Compound	Symmetry	Functional	Remark	Resistivity ρ at 300 K [uOhm cm]	experimental value
tetragonal Ir2HfTiY	I-4m2, No. 119	DFT-r2SCAN	-	56	-
orthorhombic IrGe	Pnma, No. 62	PBEsol + SOC	-	44	-
orthorhombic La5P4S	Immm, No. 71	DFT-r2SCAN	-	26	-
CsCl-type HgCa	Pm-3m, No. 221	DFT-r2SCAN	-	11	-
tetragonal ordered TiTa2.5Nb0.5	I4/mmm, No. 139	DFT-PBEsol	-	35	-
orthorhombic LaLiGe2	Pnma, No. 62	DFT-r2SCAN	-	83	-
Ti3AlC4	Pm-3m	DFT-r2SCAN	-	17	-
orthorhombic BePtSc	Cmcm, No. 63	DFT-r2SCAN	-	24	-
orthorhombic ordered NiGe0.5Si0.5	Pmn21, No. 31	DFT-PBEsol	-	10	-
tetragonal WP	I41md, No. 109	DFT-PBEsol	-	26	WP (orthorhombic MnP-type (B31), Pnma): resistivity 40 μΩ cm (single crystal, 295 K, four-probe resistivity)
Mg2TiAl	P4/mmm	DFT-r2SCAN	-	15	-
CaSc3	P-6m2	DFT-PBEsol	doubtful	135	-
hexagonal RuMoNbC	P-6m2, No. 187	DFT-r2SCAN	-	44	-
Ta2NbRe	Fm-3m	DFT-PBEsol	-	7	-
tetragonal Ta5As4	I4/m, No. 87	DFT-r2SCAN	-	48	-
hexagonal Au2TiMg	P63/mmc, No. 194	DFT-PBEsol	doubtful	106	-
D023 HfAl3	I4/mmm	DFT-r2SCAN	-	11	resistivity 16.8 μΩ cm (293 K)
trigonal SnInAuPd2	P3m1, No. 156	DFT-PBEsol	-	17	-